Simulation summary

Q: What does rev-vdW-DF2 give for a 2D sheet of HISeZr [R3m, No. 160] (2 layers)?
A: The calculated smallest direct gap is 0.375 eV.

Q: What does LDA give for Tl2HfBr5I [I4mm]?
A: The calculated smallest direct gap is 2.540 eV.

Q: What does DD-r2SCANH give for alpha-Cl9Cs3Sb2 [P-3m1, No. 164]?
A: The calculated smallest direct gap is 4.215 eV.
As measured, Cl9Cs3Sb2 (orthorhombic beta phase, Pnma) has an optical gap of 2.86 eV (UV-vis absorption).

Q: What does r2SCAN+rVV10 give for AlO4P [P6422, No. 181] (+2% biaxial strain in the (0001) plane, other dimensions held)?
A: The calculated smallest direct gap is 5.979 eV.